First-principles data

the Mn-Ir compound Mn<sub>3</sub>Ir in P6<sub>3</sub>/mmc was studied in DFT (r2SCAN), where its Ir atomic magnetic moment μ(Ir) equals 0.17 μB.
pyrochlore Lu<sub>2</sub>V<sub>2</sub>O<sub>7</sub> was studied in DFT (r2SCAN), where its V atomic magnetic moment μ(V) equals 0.83 μB. Measurements on Lu2V2O7 (Fd-3m) find an ordered moment of 0.95 μB (powder, for V, 5 K, SQUID saturation moment per V).
Within r²SCAN+rVV10, Rb<sub>2</sub>PaCl<sub>4</sub>F<sub>2</sub> in C2/m is found to have a Pa atomic magnetic moment μ(Pa) of 0.76 μB.
Within DFT (r2SCAN), the Ni-Rh-Ir compound NiRh<sub>12</sub>Ir<sub>3</sub> in P4/mmm is found to have a Ni atomic magnetic moment μ(Ni) of 0.90 μB.